DFT results

Q: What does r2SCAN meta-GGA give for CoNi<sub>2</sub>Se<sub>3</sub> in P6<sub>3</sub>/mmc?
A: The theoretical energy band gap is 0.17 eV.

Task: estimate the HSE06@PBE result for ZrSiO4 in I41/amd.
Answer: theoretical energy band gap 6.89 eV
Measurements on ZrSiO4 (I41/amd) find a band gap of 7.1 eV (estimate from synchrotron-excited luminescence spectra).

Task: estimate the DFT (PBE) result for B<sub>5</sub>Ti<sub>3</sub>Zn<sub>2</sub> in Cmcm.
Answer: theoretical energy band gap 0.00 eV

Task: estimate the PBE+D4+U result for zinc-blende SZn in F-43m (-1% uniaxial strain parallel to [110]).
Answer: theoretical energy band gap 2.61 eV
In the lab, unstrained SZn (sphalerite, F-43m) shows a band gap of 3.6 eV.